compound; system; theory; volume [Å³/atom]; observed
paraelectric BaAl2O4; uniaxial [0001] strain of +2.4%; MS2; 15.0; unstrained BaAl2O4 (P6322): volume = 14.88 Å³/atom (diffraction)